First-principles data

HSE06+BSE gives scheelite-type calcium molybdate a ground-state direct-exciton binding energy of 1.368 eV, a lowest bright exciton energy of 3.837 eV and a refractive index at 589 nm including excitonic effects of 2.107. Experiment gives it a refractive index of 1.97.

r2SCAN+U shifted to the HSE06 gap predicts that NaMn2AsO6 (R3) has a refractive index at 589 nm (E ⊥ c) of 2.73 and a RI at 589 nm (along c) of 2.53.

HSE gives CuBeGaSe3 (copper beryllium gallium selenide) (Cm) a calculated direct band gap of 1.79 eV, a calculated E_gap with SO coupling of 1.77 eV, a mass per unit volume of 5.16 g/cm^3 and an energy relative to the most stable decomposition products of 28 meV atom⁻¹.

r2SCAN+rVV10 with HSE06 band edges predicts that the NbN(100)/single-layer ZrS3 junction (remark: the sheet didn't stay whole; this method failed a lab check: a barrier's change between two contacts, against spectra) has an n-type barrier height of 0.456 eV and a p-type barrier height of 1.568 eV.

r2SCAN+rVV10 gives Fm-3m AcH2(110) on F-43m InP(110) a d_min (film–substrate) of 2.99 Å and an interface dipole (ID) of -2.49 eV.

r2SCAN+rVV10 gives C17H12F12N12 (I-4) a convex hull distance ΔE_hull of 316 meV atom⁻¹, an E_coh of 4.76 eV atom⁻¹ and a mass per unit volume of 1.88 g/cm^3.

r2SCAN+rVV10 predicts that ZrSnBr6 (C2/m) has a convex hull distance ΔE_hull of 30 meV atom⁻¹, an E_coh of 3.56 eV atom⁻¹, a mass per unit volume of 4.38 g/cm^3 and an E_form (SOC) of -1.265 eV atom⁻¹.

r2SCAN+U gives Co8WO4(SO4)7 (Cmm2) an enthalpy of formation of -1.59 eV atom⁻¹.

rMS-RPBEl gives the Ti-Ga compound Ti4Ga3 (P6/mmm) a density of states N(E) averaged over approximately EF ± 0.2 eV of 0.399 states/eV per atom.

r²SCAN predicts that the dilute limit of Cu doping in ScTaW2C4 (scandium tantalum tungsten carbide) (Pnnm) has a solution energy of Cu of 3.63 eV, an enthalpy of dissolution per Cu atom at saturation of 3.63 eV, a relaxation volume of the Cu solute of 9.3 Å3 and a solution enthalpy difference (at saturation minus from the element) of 0.00 eV.

r²SCAN gives the (112) surface of Mn-Pt compound Mn3Pt (I4/mmm) (Mn3Pt termination above Mn3Pt) an outward displacement of the outermost Mn atoms relative to the slab centre of 0.05 Å and an outward displacement of the outermost Pt atoms relative to the slab centre of -0.09 Å.

r²SCAN gives NbMo3Ga2C2 (niobium molybdenum gallium carbide) (P3m1) an elastic stiffness C11 of 306 GPa, an elastic stiffness C12 of 98.1 GPa, an elastic stiffness C13 of 173 GPa, an elastic stiffness C33 of 293 GPa, an elastic stiffness C44 of 143 GPa and an elastic stiffness C14 of -3.4 GPa.

r2SCAN+rVV10 gives Sr5Sn2P6 (Pbam) (at 600 K) a lattice contribution to the thermal conductivity of 1.6 W/m-K, an isotope-pure lattice thermal conductivity (LTC) of 1.6 W/m-K, a lattice thermal conductivity κL for 100 nm grains of 1.3 W/m-K, a lattice heat diffusivity of 1.0 mm²/s, a CV of 1.52 MJ/(m³ K) and a heat-capacity-weighted relative anharmonic linewidth (% of phonon frequency) of 3.4.

r2SCAN+D3(BJ) predicts that TiN2O6F2 (P-3) has a volume of 11.0 Å^3/atom.

r2SCAN+rVV10 predicts that C20H8F6O6 (P-1) has a ΔE(VB1–VB2) of 0.10 eV.

HSE predicts that iron(III) tantalate (FeTaO4) (P2/c) has a largest local moment of 4.03 μB, a saturation magnetisation μ_0M_s of 0.00 T and an energy gain of the FM state over the most stable alternative spin configuration of -18 meV per magnetic atom. When FeTaO4 (P42/mnm) is measured, the ordered moment is 2.96 μB (for Fe, 77 K).

r2SCAN+U predicts that BaYb2CoO5 (Pnma) has a volume of 13.4 Å^3/atom. As measured, it has a volume of 13.37 Å³/atom (diffraction).

r²SCAN gives Ti6In2Si (titanium indium silicide) (P-62m) an enthalpy of formation of -0.35 eV atom⁻¹.

r²SCAN predicts that Ti4SiB (P4/mcc) has a distance between nearest boron atoms of 2.41 Å, a distance between nearest silicon atoms of 2.41 Å and a nearest-neighbour bond length d(Ti–B) of 2.42 Å.

r2SCAN+rVV10 predicts that KAgAl2Br8 (P-3) has a mean Bader charge on potassium atoms of 0.90 e, a mean Bader charge on silver atoms of 0.56 e, a mean Bader charge on aluminum atoms of 2.36 e and a mean Bader charge on bromine atoms of -0.77 e.

GGA-PBEsol predicts that double perovskite strontium aluminum tantalate (+2% biaxial strain parallel to (110)) has a lowest Γ-point phonon frequency excluding acoustic modes (imaginary reported as negative) of -55.59 1/cm, an average high-frequency dielectric constant of 4.385 and a long-wavelength index of refraction (isotropic average) of 2.094.

r²SCAN gives the Mn-Ru-Sn compound MnRuSn4 (I4/mcm) a ρλ along the worst axis of 123 ×10⁻¹⁶ Ω m².

r2SCAN+D3(BJ) gives dehydroxylated pyrophyllite (Al2Si4O11) (P-1) a lowest Γ-point phonon frequency excluding acoustic modes (imaginary reported as negative) of 80.75 1/cm.

HSE predicts that Sr4PtO6 (strontium platinum oxide) (R-3c) has a calculated direct band gap of 3.97 eV.